First-principles data

At the DFT-r2SCAN level, Al₃Au₄CuCa₂ in P4̄m2, No. 115 shows a Ca 3d contribution to N(E_F) in states per eV per Ca atom of 0.44, a Cu 3d contribution to N(E_F) in states per eV per Cu atom of 0.11, an Au 5d contribution to N(E_F) in states per eV per Au atom of 0.096 and an Al 3p contribution to N(E_F) in states per eV per Al atom of 0.66. According to DFT-r2SCAN, CuNbGe in I4/mmm, No. 139 has an average Bader charge of Nb of 1.00 e, an average Bader charge of Cu of -0.13 e and an average Bader charge of Ge of -0.87 e. At the DFT-r2SCAN level, D019 SnFe₃ shows a net magnetic moment μ of 2.00 μB/atom. When it is measured, the saturation moment per atom is 1.7 μB (single crystal, 2 K, SQUID magnetometry). At the r2SCAN+rVV10 level, CdCeRbTe₃ in Cmcm, No. 63 shows an E_form of -1.29 eV per atom. At the r2SCAN+rVV10 shifted to the HSE06 gap level, USr₂KSe₅ in Immm, No. 71 shows a n(0) of 2.41, a high-frequency relative permittivity of 5.80, a n(589 nm) of 3.00, a Δn(λ → ∞) of 0.106, a birefringence (λ = 589 nm) of 0.191 and a threshold energy for direct absorption of 1 per micrometer of 1.58 eV. According to r2SCAN+rVV10, Tl₆ICl₅ in C2/m, No. 12 has an effective mass of electrons of 0.35 m0. According to DFT-r2SCAN, 2H-CuYO₂ in P6₃/mmc, No. 194 has a % change in a per 1% change in cell volume of 0.42 and a Δc/c (%) per 1% ΔV/V of 0.16. According to r2SCAN+rVV10, a-In₀.₅₇Ge₀.₂₂Sn₀.₁₃Si₀.₀₈O₁.₇₂ (remark: a learned potential made the glass) has a harmonic heat capacity at 100 K of 0.174 J/(g K), a harmonic heat capacity at 150 K of 0.255 J/(g K), a harmonic heat capacity at 200 K of 0.317 J/(g K), a harmonic heat capacity at 250 K of 0.364 J/(g K), a harmonic heat capacity at 300 K of 0.399 J/(g K) and a harmonic heat capacity at 400 K of 0.446 J/(g K). At the r2SCAN+rVV10 level, InCrGaF6 in C2 shows a calculated band gap of 1.58 eV. According to PET-OMat-S+D3(BJ) (machine-learned potential), Cd₇S₂Se₂Te₃ in R3m, No. 160 has an incompressibility of 46 GPa. According to DFT-r2SCAN, Al₁₀Ge₂O₁₉ in Cmc2₁, No. 36 has a c-axis electron effective mass of 0.54 m0, an electron effective mass along a of 0.55 m0 and an electron effective mass along b of 2.1 m0. At the DFT-r2SCAN level, PdNi₂Ta in I4/mmm, No. 139 shows a width of the hyperbolic region of 0.00 eV and a mean imaginary part of the interband dielectric function from 800 to 2500 nm of 16. At the r2SCAN with HSE06 band edges level, the Znᵢ defect in zircon-type hafnium silicate (remark: further charges may be stable) shows a ZPL energy for hole capture by the 0 charge state of 5.13 eV. At the DFT-r2SCAN level, Mg2Ir2In in P4/mbm shows an atomic volume of 18.3 Å^3/atom. According to DFT-r2SCAN, the (100) surface of Hf5Ta2N10 in C2/m has an E_surf of 1.02 J m⁻². According to DFT-r2SCAN, Rb₂H₃PO₈Se in Pc, No. 7 has a wavenumber ν̃ of the most intense IR line of 2408 cm-1, an infrared intensity I_IR of the strongest IR-active phonon of 5895 km/mol, a total infrared absorption intensity of 19020 km/mol and a wavenumber of the highest-lying longitudinal polar phonon of 2778 cm-1.